First-principles data

Calculations on Zr6GaAl in P-6m2 with HSE06 yield a calculated energy band gap of 0.00 eV.

Calculations on ferberite (FeWO<sub>4</sub>) (on the r2SCAN+U structure) with PBE0 yield a calculated energy band gap of 3.06 eV.

With HSE06, we obtain for alpha-GeSe in Pnma a calculated energy band gap of 0.37 eV. Experimentally, it has a band gap of 1.0 eV (single crystal, optical absorption).

With HSE06, we obtain for a (0 1 0)-oriented surface of BaV<sub>2</sub>O<sub>6</sub> (barium vanadium oxide) in P2<sub>1</sub>/c (5.3 Å film) a calculated energy band gap of 4.21 eV.

With r2SCAN, we obtain for PbZr<sub>3</sub>O<sub>8</sub> (lead zirconium oxide) in I-42m a calculated energy band gap of 2.67 eV.

With HSE06, corrected for spin-orbit coupling, we obtain for RhSb<sub>3</sub> (rhodium antimonide) in Im-3 a calculated energy band gap of 0.16 eV.

With GW (G0W0@HSE06), we obtain for Ba<sub>3</sub>Sr<sub>3</sub>B<sub>2</sub>P<sub>2</sub>O<sub>6</sub> in P-6m2 a calculated energy band gap of 3.39 eV.

With HSE06 with spin-orbit coupling, we obtain for SnGeTeSe in R3m a calculated energy band gap of 0.53 eV.

Calculations on Y<sub>2</sub>O<sub>2</sub>(CN<sub>2</sub>) in P-3m1 with GW (G0W0@r²SCAN) yield a calculated energy band gap of 5.92 eV.

With r²SCANh, we obtain for Cu<sub>2</sub>HgIn<sub>2</sub>S<sub>5</sub> (copper mercury indium sulfide) in Cm a calculated energy band gap of 0.62 eV.

Calculations on MgInAlSe4 in I-4 with LAK yield a calculated energy band gap of 2.74 eV.

Calculations on Te<sub>2</sub>BrCl in C2/m with HSE06 yield a calculated energy band gap of 1.44 eV.

Calculations on Fe2BiSbO8 in Immm (+2.4% uniaxial strain along [100]) with r²SCAN+SOC yield a calculated energy band gap of 0.68 eV.

Calculations on LaIrSiC in P4/nmm with HSEsol yield a calculated energy band gap of 0.00 eV.

With HSE06, we obtain for CsRbSnTe<sub>3</sub> (cesium rubidium tin telluride) in P-1 a calculated energy band gap of 1.78 eV.

Calculations on Mg<sub>4</sub>ZnO<sub>5</sub> (magnesium zinc oxide) in I4/m (+0.5% biaxial strain in the (100) plane) with HSE06 yield a calculated energy band gap of 5.16 eV.

With HSE06, we obtain for NaTlOsF6 in P312 a calculated energy band gap of 2.24 eV.

With HSE06, we obtain for NaBiTi2O6 in P4mm a calculated energy band gap of 3.90 eV. Experimentally, Bi0.5Na0.5TiO3 (rhombohedral perovskite, R3c) has a band gap of 3.3 eV.

With HSE06, we obtain for NaLa<sub>2</sub>TlSe<sub>3</sub>S in C2/m (C2/m order with 42% unlike pairs) a calculated energy band gap of 2.11 eV.

With HSE06, we obtain for the Y-Hf-Ni-Al compound YHfNi<sub>2</sub>Al<sub>4</sub> in Amm2 a calculated energy band gap of 0.00 eV.

Calculations on Ti2VPd in P4/mmm with r2SCAN yield a calculated energy band gap of 0.00 eV.

With HSE06, we obtain for cubic Li<sub>3</sub>Bi a calculated energy band gap of 0.84 eV. As measured, it has a band gap of 0.7 eV (thermal gap).

With r²SCAN0, we obtain for SrIn2O4 in C2/m (on the lattice of SrBi2O4) a calculated energy band gap of 2.83 eV. Experiment gives SrIn2O4 (Pnma) an optical gap of 3.8 eV (from a Tauc plot, at an unstated temperature, by diffuse reflectance, on a powder).

With rSCAN, we obtain for cubic LaAlO<sub>3</sub> in Pm-3m a calculated energy band gap of 4.03 eV. Experimentally, LaAlO3 (R-3c) has a band gap of 5.6 eV (single crystal, optical measurement).